First-principles data

| Crystal | Theory | Spin moment at the Mn site [Bohr magnetons] | measured |
|---|---|---|---|
| ilmenite-type MnO3Ti | AM05 | 3.83 | ordered moment 4.55 μB (powder, for Mn, 4.2 K, neutron diffraction) |